In the laboratory, Ba3ZnTa2O9 (perovskite, hexagonal cell, P-3m1, Z = 1, ceramic, sintered 1550 C, 2 h) shows a unit cell volume of 205.6 Å³.
In the laboratory, Lu2C3N6 (R32, hexagonal axes, Z = 3, 293 K, diffraction) shows a unit cell volume of 500.3 Å³.
In the laboratory, Na2CdGe2Se6 (Cc, 44 atoms per cell, 296 K, diffraction) shows a unit cell volume of 1193 Å³.
According to lab measurements, Nd2NiO4 (Cmce, Z = 4, diffraction) has a unit cell volume of 363.5 Å³.
According to lab measurements, BBr3 (P63/m, Z = 2, diffraction) has a unit cell volume of 245.2 Å³.
In the laboratory, CaB3H5O8 (P21, 68 atoms per cell, diffraction) shows a unit cell volume of 564.3 Å³.
According to lab measurements, LaTlPd (P-62m, 9 atoms per cell, diffraction) has a unit cell volume of 216.2 Å³.
According to lab measurements, YbOs4Sb12 (filled skutterudite, Im-3, Z = 2) has a unit cell volume of 808.5 Å³.
In the laboratory, CrP3O9 (Cc, Z = 4, diffraction) shows a unit cell volume of 620.5 Å³.
According to lab measurements, Cs5AsP4S12 (P42/m, 44 atoms per cell, 293 K, diffraction) has a unit cell volume of 1348 Å³.
In the laboratory, La2NiO4 (Cmce, 28 atoms per cell, diffraction) shows a unit cell volume of 377.1 Å³.
According to lab measurements, Al2O3 (hexagonal, R-3c, hexagonal axes, 30 atoms per cell, single crystal) has a unit cell volume of 255.5 Å³.
According to lab measurements, BaAsH3O5 (Pbca, Z = 8, diffraction) has a unit cell volume of 995.9 Å³.
In the laboratory, AgBiSe2 (R-3m, hexagonal axes, 12 atoms per cell, diffraction) shows a unit cell volume of 297.3 Å³.
According to lab measurements, Rb4Au6S5 (P-62c, Z = 2, single crystal, single-crystal X-ray diffraction) has a unit cell volume of 858.8 Å³.
According to lab measurements, Lu2Mo3Si4 (Pnma, 36 atoms per cell, single crystal, 295 K, single-crystal X-ray diffraction) has a unit cell volume of 583.7 Å³.
In the laboratory, Mn2V2O7 (C2/m, 22 atoms per cell, diffraction) shows a unit cell volume of 282.8 Å³.
According to lab measurements, Ba3BPS7 (Pnma, 48 atoms per cell, 298 K, diffraction) has a unit cell volume of 1227 Å³.
In the laboratory, TiZn16 (Cmcm, Z = 4, diffraction) shows a unit cell volume of 1039 Å³.
In the laboratory, RhSm (CsCl type, Pm-3m, Z = 1, 298 K) shows a unit cell volume of 41.64 Å³.
According to lab measurements, Fe2CoO4 (spinel, Fd-3m, 56 atoms per cell) has a unit cell volume of 594.8 Å³.
According to lab measurements, Ti6O11 (P-1, Z = 2, diffraction) has a unit cell volume of 359.4 Å³.
According to lab measurements, Cu9Al4 (cubic, P-43m, 52 atoms per cell, X-ray diffraction) has a unit cell volume of 659 Å³.
In the laboratory, Ba6Fe25S27 (Pm-3m, Z = 1, 150 K, diffraction) shows a unit cell volume of 1063 Å³.